Simulation summary

- NbIr3 [No. 166]: PBEsol+DMFT electronic specific-heat coefficient γ 3.476 mJ/(mol K²)
- Ru2Pt7 [P-31m]: PBEsol+DMFT electronic specific-heat coefficient γ 37.044 mJ/(mol K²)
- Zr2Ti2C3 [No. 166]: PBEsol+DMFT electronic specific-heat coefficient γ 12.404 mJ/(mol K²)
- WVS2Se2 [No. 156]: PBEsol+DMFT electronic specific-heat coefficient γ 13.692 mJ/(mol K²)
- Ti3FeCoZn [No. 139]: PBEsol+DMFT electronic specific-heat coefficient γ 18.222 mJ/(mol K²)
- Ru2CuAl6 [No. 15]: PBEsol+DMFT electronic specific-heat coefficient γ 10.035 mJ/(mol K²)
- CoPtW2P4 [No. 164], on the lattice of CoNiW2P4: PBEsol+DMFT electronic specific-heat coefficient γ 6.496 mJ/(mol K²)
- B2 iron monosilicide (FeSi): PBEsol+DMFT electronic specific-heat coefficient γ 1.922 mJ/(mol K²) [experiment: FeSi (cubic, P213): Sommerfeld coefficient = 5.1 mJ/(mol K²) (linear term below 0.1 K, from defect-induced carriers)]
- TiPtAu [No. 129]: PBEsol+DMFT electronic specific-heat coefficient γ 3.450 mJ/(mol K²)
- Pt2Cu, (0001)-oriented slab, about 13 Å thick, with Pd for the outermost Pt: PBEsol+DMFT electronic specific-heat coefficient γ 7.908 mJ/(mol K²)
- L12 TiIr3 [Pm-3m], at 5 GPa: PBEsol+DMFT electronic specific-heat coefficient γ 6.792 mJ/(mol K²)
- Zr3NiO [No. 63], -0.5% uniaxial strain along [100]: PBEsol+DMFT electronic specific-heat coefficient γ 8.425 mJ/(mol K²)
- NiPtIn3 [No. 10]: PBEsol+DMFT electronic specific-heat coefficient γ 4.135 mJ/(mol K²)
- TiFeSi2 [No. 225], on the lattice of MnFeSi2: PBEsol+DMFT electronic specific-heat coefficient γ 32.800 mJ/(mol K²)
- PtAu2Ni4 [No. 65]: PBEsol+DMFT electronic specific-heat coefficient γ 65.170 mJ/(mol K²)
- PtPdLiGa [No. 99]: PBEsol+DMFT electronic specific-heat coefficient γ 2.476 mJ/(mol K²)
- W2Mo2Co [No. 8]: PBEsol+DMFT electronic specific-heat coefficient γ 28.765 mJ/(mol K²)
- ZrTiGe [No. 189], at 10 GPa: PBEsol+DMFT electronic specific-heat coefficient γ 4.728 mJ/(mol K²)
- CaRuAs [No. 129], on the lattice of BaRuAs: PBEsol+DMFT electronic specific-heat coefficient γ 6.399 mJ/(mol K²)
- Co8Pt [No. 139], +1% uniaxial strain along [110]: PBEsol+DMFT electronic specific-heat coefficient γ 114.48 mJ/(mol K²)
- Rh3CuNi4 [No. 65]: PBEsol+DMFT electronic specific-heat coefficient γ 50.992 mJ/(mol K²)
- FeIr2Al4 [P42/mmc]: PBEsol+DMFT electronic specific-heat coefficient γ 6.531 mJ/(mol K²)
- niobium digermanide (NbGe2) [No. 139]: PBEsol+DMFT electronic specific-heat coefficient γ 2.289 mJ/(mol K²) [experiment: NbGe2 (P6222): Sommerfeld coefficient = 7.35 mJ/(mol K²) (by heat capacity, on a single crystal)]
- CoPt4 [No. 87]: PBEsol+DMFT electronic specific-heat coefficient γ 63.15 mJ/(mol K²)
- V2In [No. 139]: PBEsol+DMFT electronic specific-heat coefficient γ 6.783 mJ/(mol K²)
- WMoRuCo3 [R3m]: PBEsol+DMFT electronic specific-heat coefficient γ 35.784 mJ/(mol K²)
- Ti5TaCo4 [P4/mmm], (110) surface, 4.2 Å film: PBEsol+DMFT electronic specific-heat coefficient γ 35.72 mJ/(mol K²)
- Ta3Mo [No. 225]: PBEsol+DMFT electronic specific-heat coefficient γ 10.376 mJ/(mol K²)
- HfRhAs, (10-10)-oriented slab, about 11 Å thick (on the ordered crystal's own axes), with Ti for the outermost Hf: PBEsol+DMFT electronic specific-heat coefficient γ 5.910 mJ/(mol K²)
- Rh2PtIn [No. 139]: PBEsol+DMFT electronic specific-heat coefficient γ 18.312 mJ/(mol K²)
- Co2NiAl3 [P3m1]: PBEsol+DMFT electronic specific-heat coefficient γ 41.496 mJ/(mol K²)
- Nb4Cd3 [No. 139]: PBEsol+DMFT electronic specific-heat coefficient γ 23.485 mJ/(mol K²)